Computed values

trirutile Ta$_{2}$VO$_{6}$ was studied in r2SCAN+U, where its mean Bader basin volume (Ta) equals 9.0 Å³, its mean Bader basin volume (V) equals 9.7 Å³ and its mean Bader basin volume (O) equals 12.8 Å³.

The Al 2p core level of aluminium tetraoxycarbide (Al$_{4}$CO$_{4}$) [#36] (reference: aluminium, in space group 225) was studied in r2SCAN meta-GGA, where its binding energy from the valence band top equals 71.90 eV, its binding energy shift equals -0.80 eV, its initial state part of the shift equals -3.10 eV and its screening part of the shift equals 2.30 eV.

Within r2SCAN+rVV10, tetragonal PbClF(001) on top of cubic Ge(110), fit 2 is found to have a work of separation of 0.302 J/m², a shortest distance across of 2.45 Å and an interface dipole of 0.0188 eV.

Ta$_{2}$Fe$_{3}$Ge (tantalum iron germanide) [#194] was studied in r2SCAN meta-GGA, where its interband ε2 (0.5 eV) equals 71, its interband ε2 (0.75 eV) equals 58, its interband ε2 (1 eV) equals 54, its interband ε2 (1.25 eV) equals 39, its interband ε2 (1.5 eV) equals 30 and its interband ε2 (2 eV) equals 22.

Within r2SCAN meta-GGA, potassium copper phosphate (KCuPO$_{4}$) [#64] is found to have a highest phonon frequency of 1203 cm-1, a mean phonon frequency of 422 cm-1, a Debye temperature of the mean phonon frequency of 810 K, a widest phonon gap of 176 cm-1, a zero point energy of 78.6 meV/atom and an isochoric specific heat at 298 K of 0.625 J/(g K).

Within DD-RSH-CAM, Ti substituting for Nb (Ti$_{\mathrm{Nb}}$) in lithium hexachloroniobate (LiNbCl$_{6}$) [#148] (remark: The perfect crystal gains by a distortion that a defect or a carrier set off in another calculation, so it is probably unstable at 0 K, and these numbers are for the undistorted form) is found to have a transition level above valence band (+1/-1) of 1.76 eV and a transition level below conduction band (+1/-1) of 2.51 eV.

Within GGA-PBE, antifluorite dimagnesium plumbide is found to have a longitudinal speed of sound of 3.56 km/s, a transverse speed of sound of 2.10 km/s and a Debye temperature of 228 K. Experiment gives it a Debye temperature of 275 K (from elastic constants, from measured elastic constants).

the HfN/4H-SiC(000-1) interface was studied in r2SCAN with HSE06 band edges (remark: this method failed its lab check), where its electron barrier equals 1.00 eV and its hole barrier equals 2.14 eV.

AgInP2SeS5 [P1] was studied in TASK, where its calculated smallest direct gap equals 2.366 eV.

N substituting for Se (N$_{\mathrm{Se}}$) in indium sesquiselenide (In$_{2}$Se$_{3}$) [#9] (site 4a at 0.14 0.27 0.9) was studied in r2SCAN+rVV10 with HSE06 band edges (remark: further charges may be stable), where its emission width at 300 K (electron capture at charge 0) equals 0.35 eV.

Within r2SCAN meta-GGA, Ti2Pd9Ag [P4/mmm] is found to have a wavelength (dip in reflectance) of 530 nm and a reflectance (dip in reflectance) of 62 %.

Within r2SCAN+rVV10, BaLaCuTeS2 [Cmcm] is found to have an energy above hull of 66 meV/atom, a cohesive energy of 5.01 eV/atom, a density of 5.03 g/cm³ and a formation energy with spin-orbit coupling of -1.799 eV/atom.

Within r2SCAN meta-GGA, ReMn$_{3}$C (rhenium manganese carbide) [#221] is found to have a density of 10.08 g/cm³, a cohesive energy of 4.80 eV/atom and a states at Fermi level of 0.159 per eV per atom.

Within r2SCAN + SOC, the V-Co-Ni compound V$_{2}$CoNi$_{5}$ [#55] is found to have a spin magnetisation of 0.16 T.

Ca2Ni4AlGe3 [P-4m2] was studied in r2SCAN meta-GGA (remark: metallic, and in good metals electrons carry most of the heat), where its bulk over shear modulus equals 2.60, its longitudinal sound speed equals 5.27 km/s, its transverse sound speed equals 2.66 km/s, its mean sound speed equals 2.98 km/s, its Debye temperature equals 352 K and its minimum lattice thermal conductivity equals 0.92 W/(m K).

RbAu$_{3}$S$_{2}$ (rubidium gold sulfide) [#164] (on the lattice of RbAu3Se2) was studied in M06-2X, where its calculated band gap equals 4.92 eV.

BaCaMgAs$_{2}$ (barium calcium magnesium arsenide) [#36] was studied in HSE06 + SOC, where its undoped Seebeck coefficient with scattering by density of states (600 K) equals -325 μV/K and its undoped Seebeck coefficient with scattering by density of states (900 K) equals -286 μV/K.

Sr$_{2}$IrBiO$_{6}$ (strontium iridium bismuth oxide) [#2] was studied in GGA-PBEsol (remark: not the ground state), where its net moment equals 0.11 μB/atom.

the Ca-Zr-Pd compound CaZrPd$_{2}$ [#123] was studied in r2SCAN meta-GGA, where its lowest optical phonon at the zone centre (negative if imaginary) equals 89.94 cm⁻¹.

WNi12Zn3 [P4/mmm] was studied in r2SCAN meta-GGA, where its log moment slope with log volume equals 0.97 and its hydrostatic bulk modulus equals 209 GPa.

the Cr-Pt-Cu compound CrPt$_{2}$Cu [#123] was studied in r2SCAN meta-GGA, where its electrons per atom (filled shells, Cr 3d) equals 4.9, its band centre from the Fermi level (filled shells, Cr 3d) equals -2.05 eV, its electrons per atom (filled shells, Pt 5d) equals 9.0, its band centre from the Fermi level (filled shells, Pt 5d) equals -3.62 eV, its electrons per atom (filled shells, Cu 3d) equals 9.7 and its band centre from the Fermi level (filled shells, Cu 3d) equals -2.69 eV.

Within HSE06 hybrid DFT, SrZrN$_{2}$ (strontium zirconium nitride) [#166] is found to have an energy of formation of -1.40 eV/atom.

wurtz-stannite Li$_{2}$CdGeO$_{4}$ was studied in r2SCAN meta-GGA, where its calculated least direct gap equals 3.25 eV.

CoGaSn$_{2}$Sb$_{3}$ (cobalt gallium tin antimonide) [#2] was studied in r2SCAN+rVV10, where its energy of formation equals 0.03 eV/atom.